Calculated properties

triclinic C9H11AlO2Se (No. 2) was studied in r2SCAN+rVV10 shifted to the HSE06 gap, where its refractive index extrapolated to infinite wavelength equals 1.73, its high-frequency relative permittivity equals 3.01, its refractive index at a wavelength of 589 nm equals 1.77, its long-wavelength birefringence equals 0.187, its birefringence (λ = 589 nm) equals 0.204 and its νd equals 27.
tetragonal Zr4N2O5 (No. 108) (-1% isotropic strain within the (110) plane) was studied in r2SCAN (remark: without LO-TO splitting), where its highest Γ-point phonon frequency equals 776 1/cm.
Within r2SCAN, monoclinic YMg3BeB27 (yttrium magnesium beryllium boride) (No. 8) is found to have a calculated lowest direct bandgap of 1.33 eV and a calculated E_gap with SO coupling of 1.15 eV.
Within PBEsol, cubic CaMnCr4Se8 (calcium manganese chromium selenide) (No. 216) (uniaxially strained by +1% along [111], zero transverse strain) is found to have a largest on-site spin moment of 4.217 μB, a strain energy of 0.666 meV/atom and an applied uniaxial stress (σ > 0 for tension) of 0.969 GPa.
monoclinic Ba2Ag2S3 (barium silver sulfide) (No. 12) was studied in r2SCAN + SOC, where its r2SCAN gap with SOC equals 1.60 eV.
Within HSE06, a neutral Mo-on-W antisite (14-fold site) in TaW2Mo (P4mm) (32-atom cell, from the pure elements) (remark: doubtful: it includes the strain energy of another functional's geometry) is found to have a ΔEf of -0.12 eV.
Cs2BaP2O7 (P21/c) was studied in r2SCAN shifted to the HSE06 gap, where its direct absorption edge (α = 1 μm⁻¹) equals 7.36 eV, its calculated onset energy in excess of the band gap Eg equals 0.89 eV, its direct absorption edge (α = 10 μm⁻¹) equals 7.90 eV, its direct absorption coefficient at 589 nm equals 0.00 per μm and its photovoltaic efficiency limit of a 0.5 μm film from direct optical transitions equals 0.0 %.
The (001) face of tetragonal Sr3Ru2O7 (strontium ruthenium oxide) (No. 139) (top layer O, then Sr) was studied in r2SCAN, where its vacuum work function equals 2.17 eV.
Within r2SCAN, orthorhombic Ca2Ir2In intermetallic (No. 71) is found to have a ΔHf of -0.55 eV/atom.
a film of α-Ti3AlC2(0001) on TiO2(112) (I41/amd) was studied in r2SCAN+rVV10, where its minimum atom–atom distance between film and substrate equals 2.04 Å and its interface dipole potential equals -0.76 eV.
trigonal Ta4CSb2P (No. 164) was studied in OFR2, where its density of states N(E) averaged over approximately EF ± 0.2 eV equals 0.479 states/eV per atom.
corundum-type Mg4Ta2O9 (No. 165) (temperature: 300, grain: 20, mass of: Ta, mass: 24.3) was studied in Boltzmann equation in the hybrid HSE06, with Ta's mass set to 24.3, where its ⟨κl⟩ (300 K, BTE, HSE06, one element assigned a different mass) equals 9.53 W m⁻¹ K⁻¹, its lattice thermal conductivity along the most conductive direction at 300 K from the Boltzmann transport equation (HSE06, atomic mass of one element changed) equals 9.71 W m⁻¹ K⁻¹, its lattice thermal conductivity along the least conductive direction at 300 K (BTE, HSE06, atomic mass of one element changed) equals 9.44 W m⁻¹ K⁻¹, its ratio of maximum to minimum directional lattice thermal conductivity at 300 K from the Boltzmann transport equation with HSE06 and a modified atomic mass for one element equals 1.03, its isotopically pure κ_lat at 300 K (orientational average, phonon BTE, HSE06, mass substitution on one element) equals 9.65 W m⁻¹ K⁻¹ and its mean relative phonon linewidth at 300 K (BTE, HSE06, one element's mass changed) equals 1.45 %.
Within r2SCAN+rVV10, monoclinic La3Au2As4 (lanthanum gold arsenide) (No. 12) (remark: doubtful: it includes the strain energy of another functional's geometry) is found to have a ΔHf of -1.18 eV/atom.
monoclinic Mg2ZrPd8 intermetallic (No. 12) was studied in r2SCAN, where its electronic density of states at the Fermi level N(EF) equals 0.51 per eV per atom.
monoclinic Ca5PuN4 (calcium plutonium nitride) (No. 12) was studied in r2SCAN, where its E_hull equals 46 meV/atom, its cohesive energy equals 4.35 eV/atom, its mass density equals 4.35 g/cm³ and its E_form (SOC) equals -1.069 eV/atom.
orthorhombic SrIr2Zn3 intermetallic (No. 63) was studied in r2SCAN, where its (ρλ)_max (worst transport axis) equals 39.7 ×10⁻¹⁶ Ω m².
monoclinic NaLi2Ba3SbBi2 (No. 8) was studied in HSE06, where its calculated Eg equals 1.17 eV.
monoclinic AlTeBr (No. 14) was studied in r2SCAN+rVV10, where its in-plane conduction-band effective mass equals 0.93 m_0, its electron density-of-states effective mass equals 2.8 m_0, its conduction-band effective DOS at 300 K equals 1.2e+20 cm^-3, its E_CB2 − E_CB1 equals 0.00 eV, its effective mass (holes) equals 1.2 m_0 and its mh* (∥ layers) equals 1.3 m_0.
Within r2SCAN+U, monoclinic Ca2TaVO6 (calcium tantalum vanadium oxide) (No. 14) is found to have a net spin moment of 0.00 Bohr magnetons per atom.
A neutral vacancy on the aluminum sublattice (V_Al) (site 2 of 2) in monoclinic Al2SnWO8 (aluminum tin tungsten oxide) (No. 8) (supercell size: 36 atoms) was studied in PBEsol (remark: doubtful), where its net μ_spin per cell equals 3 μB.
Within HSE06, monoclinic C15H21BrO (No. 4) is found to have a calculated lowest direct bandgap of 5.52 eV and a calculated E_gap with SO coupling of 5.49 eV.
Within HSE06, hexagonal VMo3Se8 (vanadium molybdenum selenide) (No. 187) is found to have a calculated Eg of 0.18 eV.
Within HSE06, orthorhombic CdV2O6 (cadmium vanadium oxide) (No. 38) is found to have an atomic volume of 17.2 Å³/atom. Experiment gives CdV2O6 (C2/m) a volume of 12.01 Å³/atom (diffraction).
Within r2SCAN+rVV10, GeSi4C5 (P63mc) is found to have a mass density of 3.83 g/cm³, an energy above the lowest-energy combination of other phases of 83 meV/atom and a cohesive energy of 6.36 eV/atom.